{"compound": "film of tetragonal Cu2ZnGeSe4(001) on cubic GaAs(100)", "method": "r2SCAN+rVV10", "work of separation [J/m²]": 1.31, "shortest distance across [Å]": 2.33, "interface dipole [eV]": -0.461}
{"compound": "Hf2CoCuGe2", "space_group": "P21/m", "method": "r²SCAN", "bulk modulus [GPa]": 156}
{"compound": "(110) HgCd3Ta4O14 surface", "space_group": "C2/m", "method": "r²SCAN", "surface energy [J/m2]": 0.9}
{"compound": "Sc5MgZn6", "space_group": "Immm", "method": "r²SCAN", "phonon energy below which half of the resistivity at 77 K lies [meV]": 10}
{"compound": "manganese monosulfide", "space_group": "Amm2", "lab value": "MnS (Fm-3m): cohesive energy = 185 kcal/mol (six-coordinate structure), density = 4 g/cm³ (green form)", "method": "r²SCAN", "energy above hull [meV/atom]": 140, "cohesive energy [eV/atom]": 4.07, "density [g/cm³]": 3.41}
{"compound": "Ba4Ga(CN2)N3", "space_group": "P2_1/c", "method": "r²SCAN", "mean Bader basin volume (Ba) [Å³]": 25.6, "mean Bader basin volume (Ga) [Å³]": 13.6, "mean Bader basin volume (C) [Å³]": 6.8, "mean Bader basin volume (N) [Å³]": 18.8}
{"compound": "Co2GaGe", "space_group": "Fm-3m", "system": "under biaxial strain of +3% in the (001) plane", "method": "HSEsol", "calculated band gap [eV]": 0.0}
{"compound": "CaPb3", "space_group": "Pm-3m", "method": "r2SCAN+SOC", "remark": "The undoped crystal's own electrons and holes change the coefficient by 10 μV/K or more up to 10²⁰ per cm³ at 300 K, up to 10²¹ at 600 K and up to 10²¹ at 900 K, and the second set's often at heavier doping and lower temperature too. Those values, of which some even have their sign reversed, hang on the overlap, and on giving electrons and holes the same relaxation time. r2SCAN can close a real gap. HSE06 gives these bands no gap", "undoped carriers of each sign (300 K) [per cm³]": 1.1e+21, "undoped carriers of each sign (600 K) [per cm³]": 1.1e+21, "undoped carriers of each sign (900 K) [per cm³]": 1.3e+21}
{"compound": "Pb4Cd2Te5Se", "space_group": "C2/m", "system": "under biaxial strain of -2% in the (001) plane", "method": "r²SCAN", "volume [Å³/atom]": 31}
{"compound": "Nb2V10Au3Hg", "space_group": "Pmmm", "method": "GGA-PBEsol", "bulk modulus [GPa]": 194}
{"compound": "film of rhombohedral InSe(0001) on hexagonal BN(0001)", "method": "r2SCAN+rVV10", "work of separation [J/m²]": 0.29, "shortest distance across [Å]": 3.46, "interface dipole [eV]": 0.23}
{"compound": "KCuCl2", "space_group": "R-3m", "system": "+1% biaxial strain in the (0001) plane", "method": "WC", "calculated smallest direct gap [eV]": 3.519}
{"compound": "Ga5As2PS3", "space_group": "Pmm2", "method": "r²SCAN", "distance to the next valence band [eV]": 0.02}
{"compound": "Zn4InGaO7", "space_group": "P6_3/mmc", "method": "r²SCAN", "field gradient Vzz (In) [×10²¹ V/m²]": 6.83, "field gradient's asymmetry (In)": 0.00, "quadrupole coupling size (In) [MHz]": 127, "highest NQR line (In) [MHz]": 21.2, "field gradient Vzz (Ga) [×10²¹ V/m²]": -4.35, "field gradient's asymmetry (Ga)": 0.00}
{"compound": "Hf2ZrN", "space_group": "Cmmm", "method": "r²SCAN", "shear modulus [GPa]": 81, "Young's modulus [GPa]": 205}
{"compound": "AgCu2TaSe4", "space_group": "P-42m", "method": "r2SCAN+rVV10", "electron density of states mass [m_e]": 1.1, "effective density of conduction states at 300 K [per cm³]": 2.9e+19, "distance to the next conduction band [eV]": 0.51, "hole mass [m_e]": 0.79, "hole density of states mass [m_e]": 1.4, "effective density of valence states at 300 K [per cm³]": 4.2e+19}
{"compound": "α-nickel(II) molybdate", "space_group": "C2/m", "lab value": "ordered moment = 1.45 μB (for Ni, 1.5 K, neutron powder diffraction)", "method": "HSE", "largest spin moment on one atom [μB]": 1.744}
{"compound": "Na3Pu2F8", "space_group": "Cmmm", "method": "r2SCAN+U", "spin polarisation of current [%]": 100}
{"compound": "Na2LiTaNb2O6", "space_group": "R3m", "system": "temperature: 300", "method": "Boltzmann equation in the hybrid HSE06", "mean lattice thermal conductivity at 300 K by the Boltzmann equation in HSE06 [W/(m K)]": 16.54, "lattice thermal conductivity in its worst direction at 300 K by the Boltzmann equation in HSE06 [W/(m K)]": 1.85, "ratio of the best direction's lattice thermal conductivity to the worst's at 300 K by the Boltzmann equation in HSE06": 12.93, "mean width of the phonons, as a share of their frequency, at 300 K by the Boltzmann equation in HSE06 [%]": 1.85, "share of the lattice thermal conductivity that is tunnelling between modes at 300 K by the Boltzmann equation in HSE06 [%]": 1.68}
{"compound": "ordered Cd0.25Zn0.75Se", "space_group": "P-4m2", "system": "Se on the Cd site (SeCd)", "method": "r2SCAN+rVV10 with HSE06 band edges", "unpaired electrons (charge +2)": 0.00, "unpaired electrons (charge +1)": 1, "unpaired electrons (charge 0)": 0.00, "unpaired electrons (charge -1)": 1, "unpaired electrons (charge -2)": 0.00}
{"compound": "Sn3Ge2Si3", "space_group": "P3m1", "method": "PET-OMat-S (machine-learned potential)", "lowest optical phonon at the zone centre (negative if imaginary) [cm⁻¹]": 13.57}
{"compound": "BaMn2SbP", "space_group": "I4mm", "method": "r²SCAN", "largest altermagnetic splitting [eV]": 0.38, "mean altermagnetic splitting [eV]": 0.116, "lead of the best altermagnetic order over the best other [meV per magnetic atom]": 16.3}
{"compound": "dicopper sulfate", "space_group": "Fddd", "method": "r2SCAN+rVV10", "rms displacement along one axis at 298 K (Cu) [Å]": 0.133, "rms displacement along one axis at 298 K (S) [Å]": 0.094, "rms displacement along one axis at 298 K (O) [Å]": 0.131}
{"compound": "GaSe(0001) (P6_3/mmc)/cubic Cs2PtCl6(111) heterojunction", "method": "r2SCAN+rVV10 with HSE06 band edges", "valence offset (film less substrate) [eV]": 2.13, "conduction offset (film less substrate) [eV]": 0.773}